Computed values

- CrAl3O6 [R3, rhombohedral]: hybrid DFT (HSE06) calculated smallest direct band-gap energy Eg,dir 5.65 eV
- Ca3Al2Si3O12 [Ia-3d]: hybrid DFT (HSE06) calculated smallest direct band-gap energy Eg,dir 7.07 eV, calculated Eg (with SOC) 7.07 eV
- PdLiNaSe2 [Cmc21, orthorhombic]: hybrid DFT (HSE06) calculated smallest direct band-gap energy Eg,dir 2.08 eV, calculated Eg (with SOC) 1.48 eV
- HfTb2Tl2S6 [C2/m, monoclinic]: hybrid DFT (HSE06) (remark: 4f levels left out) calculated smallest direct band-gap energy Eg,dir 2.89 eV, calculated Eg (with SOC) 2.14 eV, calculated minimum direct band gap with spin-orbit coupling 2.83 eV
- BiTeO4F [C2/m, monoclinic]: hybrid DFT (HSE06) calculated smallest direct band-gap energy Eg,dir 3.63 eV, calculated Eg (with SOC) 3.37 eV, calculated minimum direct band gap with spin-orbit coupling 3.37 eV
- InMgYSe3 [Cmcm, orthorhombic]: hybrid DFT (HSE06) calculated smallest direct band-gap energy Eg,dir 2.30 eV, calculated Eg (with SOC) 2.21 eV
- C12H17ClN3O6 [Fdd2, orthorhombic]: hybrid DFT (HSE06) calculated smallest direct band-gap energy Eg,dir 2.14 eV
- C4H6CdN8S2 [P21/c, monoclinic]: hybrid DFT (HSE06) calculated smallest direct band-gap energy Eg,dir 4.32 eV, calculated Eg (with SOC) 4.26 eV
- BiSrRaAt [R3m, rhombohedral]: hybrid DFT (HSE06) calculated smallest direct band-gap energy Eg,dir 1.19 eV, calculated Eg (with SOC) 0.63 eV, calculated minimum direct band gap with spin-orbit coupling 0.63 eV
- rock-salt AgCl [Fm-3m], on the r2SCAN structure: r²SCAN0 calculated smallest direct band-gap energy Eg,dir 5.63 eV [measured: smallest direct gap 5.15 eV (single crystal, direct transition at zone centre)]
- NpNa2GeTe4 [P2/m, monoclinic]: hybrid DFT (HSE06) calculated smallest direct band-gap energy Eg,dir 0.76 eV
- Be2CsPH2 [Cmcm, orthorhombic]: hybrid DFT (HSE06) calculated smallest direct band-gap energy Eg,dir 3.28 eV, calculated Eg (with SOC) 3.25 eV
- rock-salt magnesium sulfide [Fm-3m, cubic]: MS2 calculated smallest direct band-gap energy Eg,dir 4.69 eV
- LaKO2 [R-3m, rhombohedral]: hybrid DFT (HSE06) calculated smallest direct band-gap energy Eg,dir 5.23 eV, calculated Eg (with SOC) 5.15 eV
- LaLiO2 [P21/c, monoclinic]: hybrid DFT (HSE06) calculated smallest direct band-gap energy Eg,dir 5.47 eV, calculated Eg (with SOC) 5.19 eV
- UNd2S5 [Pnma, orthorhombic]: hybrid DFT (HSE06) (remark: 4f levels left out) calculated smallest direct band-gap energy Eg,dir 1.54 eV
- Na2Pb3PaSe6 [C2/m]: hybrid DFT (HSE06) calculated smallest direct band-gap energy Eg,dir 2.24 eV
- NbAlBa2S6 [R-3m, rhombohedral]: hybrid DFT (HSE06) calculated smallest direct band-gap energy Eg,dir 0.83 eV, calculated Eg (with SOC) 0.82 eV
- CrLi6Cl8 [I4/mmm, tetragonal]: hybrid DFT (HSE06) calculated smallest direct band-gap energy Eg,dir 3.06 eV
- Mn6O5F7 [P1, triclinic]: hybrid DFT (HSE06) calculated smallest direct band-gap energy Eg,dir 2.00 eV
- C16H12N2S4 [P-1, triclinic]: r²SCAN+rVV10 calculated smallest direct band-gap energy Eg,dir 2.87 eV
- SnTeSe3 [P63mc, hexagonal]: hybrid DFT (HSE06) calculated smallest direct band-gap energy Eg,dir 0.05 eV, calculated Eg (with SOC) 0.07 eV, calculated minimum direct band gap with spin-orbit coupling 0.10 eV
- Rb3AsSe4 [Pnma, orthorhombic]: r²SCAN+rVV10 calculated smallest direct band-gap energy Eg,dir 1.66 eV
- V2OF2 [P-3m1, trigonal]: hybrid DFT (HSE06) calculated smallest direct band-gap energy Eg,dir 4.13 eV
- Ag3TlNa2Br6 [C2/m, monoclinic]: hybrid DFT (HSE06) calculated smallest direct band-gap energy Eg,dir 3.70 eV, calculated Eg (with SOC) 3.02 eV, calculated minimum direct band gap with spin-orbit coupling 3.55 eV
- YPmNa2F8 [I-4m2, tetragonal]: hybrid DFT (HSE06) (remark: 4f levels left out) calculated smallest direct band-gap energy Eg,dir 9.18 eV
- BeCaO2 [P212121, orthorhombic]: hybrid DFT (HSE06) calculated smallest direct band-gap energy Eg,dir 7.18 eV
- Mg4Th2Na2KP4N2Cl [I4/mmm, tetragonal]: r²SCAN+rVV10 calculated smallest direct band-gap energy Eg,dir 1.85 eV
- RbScSe2O6 [P63mc, hexagonal]: hybrid DFT (HSE06) calculated smallest direct band-gap energy Eg,dir 5.95 eV, calculated Eg (with SOC) 5.93 eV [measured: optical gap 4.9 eV (298 K, UV-vis diffuse reflectance)]
- RhCa2BaO5 [Immm, orthorhombic]: hybrid DFT (HSE06) calculated smallest direct band-gap energy Eg,dir 1.62 eV, calculated Eg (with SOC) 1.62 eV
- TlFeCl3 [C2/c]: hybrid DFT (HSE06) calculated smallest direct band-gap energy Eg,dir 3.55 eV, calculated Eg (with SOC) 3.50 eV
- YbGeBr4 [P2/m, monoclinic]: hybrid DFT (HSE06) calculated smallest direct band-gap energy Eg,dir 1.98 eV, calculated Eg (with SOC) 1.38 eV, calculated minimum direct band gap with spin-orbit coupling 1.38 eV